Ga₂GeSe in I4̄2d, Pr(Ga) center by r2SCAN with HSE06 band edges (remark: 4f levels left out) → (2+/+) double donor level above the valence band 0.23 eV, (2+/+) double donor level below the conduction band 0.96 eV, (+/0) donor level above the valence band 0.34 eV, donor ionization energy (+/0) 0.86 eV
Mg₃Se₅Zn₂ in R3̄m by r2SCANh → calculated band-gap energy 1.62 eV
Cu2GeO4 in P42/mcm by r2SCAN+U → largest site-resolved magnetic moment 0.67 μ_B, volume magnetization μ0M 0.00 T, min(E_non-FM) − EFM -12 meV per magnetic atom; vs observed: Cu2GeO4 (I41/amd): ordered moment = 0.89 μB (for Cu, roughly, at 2 K, by neutron diffraction, on a powder)
rhombohedral Y₂C (0001)/cubic Cs₂SnCl₆ (111) interface by r2SCAN+rVV10 → shortest nearest-neighbor distance across the interface 2.85 angstrom, interfacial dipole shift 0.66 eV
kyanite (Al₂O₅Si), absolute temperature 600 K by r2SCAN → median mean free path of heat-carrying phonons 33 nm, median speed of heat-carrying phonons 5.9 km s⁻¹, median phonon scattering time for heat-carrying modes 4.7 ps
Ge₃Zr₅ in P6₃/mcm by r2SCAN → second-order elastic constant C11 251 GPa, second-order elastic constant C12 95.8 GPa, second-order elastic constant C13 55.9 GPa, second-order elastic constant C33 243 GPa, second-order elastic constant C44 72.2 GPa
As₄CdIn₂Si in I4̄2m by r2SCAN+SOC (remark: The undoped crystal's own electrons and holes change the coefficient by 10 μV/K or more up to 10¹⁹ per cm³ at 900 K, and the second set's often at heavier doping and lower temperature too. Those values hang on the gap, and on giving electrons and holes the same relaxation time. r2SCAN usually makes a gap too narrow. HSE06 gives these bands a gap of 0.94 eV) → intrinsic electrical conductivity divided by the relaxation time at 600 K 0.0098 ×10¹⁸ per Ω m s, intrinsic electrical conductivity divided by the relaxation time at 900 K 0.13 ×10¹⁸ per Ω m s
NiPtSb₂Sc₂ in Pm by r2SCAN shifted to the HSE06 gap+SOC → refractive index for 589 nm light polarised parallel to the b-axis 4.65, refractive index along the c axis at 589 nm 4.73, n(589 nm) for E ⊥ bc 4.76
Al₂O₃ glass, S(Al) center, mean value for the sites sampled by HSE06 (remark: this method failed its lab check; a learned potential made the glass) → (3+/2+) triple donor level above the valence band 2.54 eV, (3+/2+) triple donor level below the conduction band 2.93 eV, (2+/+) double donor level above the valence band 0.49 eV, (2+/+) double donor level below the conduction band 4.97 eV, (+/0) donor level above the valence band 3.54 eV, donor ionization energy (+/0) 1.92 eV
La₂MgZr in P4/mmm by r2SCAN → partial DOS of La 5d states at EF per eV and La atom 1.01, partial DOS of La 4f states at EF per eV and La atom 0.13, partial DOS of Zr 4d states at EF per eV and Zr atom 1.19
Cl₆InK₂Na₃ in C2/m by r2SCAN+rVV10 → K-site Vzz -1.27 ×10²¹ V/m², quadrupole asymmetry parameter for potassium 0.00, absolute value of eQV_zz/h at the potassium nucleus 1.85 MHz, highest zero-field quadrupole resonance frequency of the K nuclei 0.924 MHz, In-site Vzz -1.86 ×10²¹ V/m², quadrupole asymmetry parameter for indium 0.37
Cmcm HfGe2(010) on R3m MoS2(0001) by r2SCAN+rVV10 → shortest nearest-neighbor distance across the interface 2.40 angstrom, interfacial dipole shift -0.918 eV
Ti2MnCoRh2Ga2 in P-4m2, (001) surface, ending in MnRh over TiGa and, on the other side, ending in TiGa over CoRh by r2SCAN → mean specific surface energy 1.98 J m⁻², average tensile surface stress (τ11 + τ22)/2 3.9 N/m
θ-NTa, dilute O(N) center by r2SCAN (remark: with a chemical potential of -2.24 eV for the replaced atom) → solution enthalpy referenced to the pure solute element -2.84 eV
orthorhombic AlGaN₂ (100) [wurtzite (11-20)]/monoclinic AlGa₃N₄ (010) [wurtzite (11-20)] interface by r2SCAN+rVV10 → work of separation (WoS) 4.90 J m⁻², shortest nearest-neighbor distance across the interface 1.88 angstrom, interfacial dipole shift -0.24 eV
Cl₇CsK₂Sr₂ in C2/m by r2SCAN+rVV10 → mean atomic volume 35.1 Å3/atom
P63/mmc RhTe(10-10) on Fm-3m Ag(110) by r2SCAN+rVV10 → work of separation (WoS) 1.51 J m⁻², shortest nearest-neighbor distance across the interface 2.81 angstrom, work function of the film minus that of the substrate 0.581 eV
Aea2 Si2CN4(100) on P42/mnm TiO2(100) by r2SCAN+rVV10 → work of separation (WoS) 1.55 J m⁻², shortest nearest-neighbor distance across the interface 1.66 angstrom, interfacial dipole shift 0.309 eV
orthorhombic Ni₂Ge (100)/monoclinic ZrSe₃ (001) interface by r2SCAN+rVV10 → shortest nearest-neighbor distance across the interface 2.28 angstrom, interfacial dipole shift -0.13 eV
cubic LaS (100)/tetragonal AgAlS₂ (101) interface by r2SCAN+rVV10 → shortest nearest-neighbor distance across the interface 2.73 angstrom, interfacial dipole shift -2.68 eV
O₈TaTe₂Y in Cmce by r2SCAN → hole eff. mass (b direction) 1.2 m_0, a-axis hole mass mh,a 1.6 m_0
HfMgSe₃ in Cmc2₁ by r2SCAN+rVV10 → dNN(Hf–Se) 2.48 angstrom, dNN(Mg–Se) 2.59 angstrom
KZnSbTe3 in P21/m by r2SCAN+rVV10 → ΔE_hull 14 meV atom⁻¹, cohesive energy (E_coh) 2.72 eV/atom, mass density 4.96 g/cc, formation energy with SOC -0.562 eV/atom
Na2NiS2 in Cmc21 by HSE06 → calculated band-gap energy 2.40 eV
B₂CNi₂Yb in I4/mmm by r2SCAN (remark: metallic, and in good metals electrons carry most of the heat) → bulk modulus divided by modulus of rigidity 2.15, longitudinal sound velocity 5.93 km s⁻¹, S-wave velocity VS 3.18 km s⁻¹, Debye velocity 3.55 km s⁻¹, Debye temperature 482 K, glass limit of κ_lat 1.4 W/(m·K)
LaNiZn₁₁ in C2/m by r2SCAN → plasma frequency 4.58 eV, Fermi-surface rms average of vF 5.94 ×10⁵ m/s, figure of merit ρ0λ 15.3 ×10⁻¹⁶ Ω m², minimum plasma energy ħω_p 4.04 eV, ωp,max 5.28 eV, ρλ product along the best axis 12.9 ×10⁻¹⁶ Ω m²
GeO₆V₂(011̄) surface in P1̄, top layer half a plane of O, then VO by r2SCAN → out-of-plane displacement of outer oxygen atoms (positive away from the slab centre) -0.04 angstrom
Sr3ScBi3 in C2/m by HSE06 → calculated band-gap energy 1.08 eV
F₅PZn₄ in P1 by r2SCAN+rVV10 → mass density 4.95 g/cc, ΔE vs. competing phases 51 meV atom⁻¹, cohesive energy (E_coh) 3.45 eV/atom
O₂SnV in R3̄m, Bi(Sn) center, 1 of 7 replaced by r2SCAN+rVV10 (remark: doubtful: the cells may differ in a second way, such as a distortion that only some of them made, so their differences needn't come from the stated change) → substitutional energy 0.60 eV
Ti2SiC in P63/mmc by r2SCAN → mass density 4.39 g/cc, ΔE vs. competing phases 34 meV atom⁻¹, cohesive energy (E_coh) 6.27 eV/atom, DOS at EF 0.36 per eV per atom
SSb₂SeTe in C2/m, biaxially strained by -2% in the (100) plane by PET-OMat-S+D3(BJ) (machine-learned potential) → energy relative to the unstrained structure 4.781 meV atom⁻¹, direction-averaged in-plane stress σip (positive for tension) -1.464 GPa